Calculations on rocksalt LaO [#225] with linear response in PBEsol yield an electron-phonon coupling parameter λel-ph of 0.56. Experiment gives it an electron–phonon coupling constant of 0.68 (polycrystal, by McMillan's formula, McMillan equation).
With linear response in r2SCAN, we obtain for Sc₄S₃ [#166] (spin-orbit: if heavy) an electron-phonon coupling parameter λel-ph of 0.35.